compound  symmetry  system  experiment  method  remark  ω_max(Γ) [cm⁻¹]
Al2BP2As  P3m1  -1% biaxial strain in the (10-10) plane  -  DFT-r2SCAN  without LO-TO splitting  712
BN  F-43m  -  highest zone-centre phonon = 1054 cm⁻¹  DFT-r2SCAN  without LO-TO splitting  1044
Zr5Pb3O  No. 193  -  -  DFT-r2SCAN  without LO-TO splitting  335
Bi14MoO24  P1  -  -  DFT-r2SCAN  without LO-TO splitting  899
carbon dioxide  No. 64  -  CO2 (alpha-CO2 (cubic), Pa-3): highest zone-centre phonon = 2344 cm⁻¹ (film, 65 K, infrared transmission spectroscopy)  r2SCAN+rVV10  without LO-TO splitting  2387
BaAu2Si2  No. 139  -  -  DFT-r2SCAN  without LO-TO splitting  297
fluorite-type americium dioxide  -  +2.25% isotropic strain within the (001) plane  -  DFT-r2SCAN  without LO-TO splitting  457
Na2Ti3O7-type lithium trititanate  -  -  -  DFT-r2SCAN  without LO-TO splitting  908
ScWN3  P21/m  -  -  DFT-r2SCAN  without LO-TO splitting  985
Mg4PtCu  I422  -  -  DFT-HSE06  without LO-TO splitting  273
MgSn2WO6  No. 146  -  -  DFT-HSE06  doubtful; without LO-TO splitting  840
rutile vanadium dioxide  -  uniaxial strain ε = -1% along [110]  unstrained VO2 (low-temperature phase, P21/c): highest zone-centre phonon = 710 cm⁻¹ (infrared-active, E perpendicular to a_m, infrared spectroscopy)  PET-OMat-S (machine-learned potential)  doubtful: it relaxed to a cell whose proportions differ from the given one's by over 8%; without LO-TO splitting  779
InCuAl2O4  No. 187  uniaxial strain ε = -2.25% along [11-20]  -  DFT-PBEsol  without LO-TO splitting  791
Sc4C2SSe  P-6m2  -  -  DFT-PBEsol  without LO-TO splitting  580
Ca8P5Cl  No. 82  -  -  DFT-r2SCAN  without LO-TO splitting  287
LaPdGe2Si  No. 107  -2% isotropic strain within the (100) plane  -  DFT-r2SCAN  without LO-TO splitting  345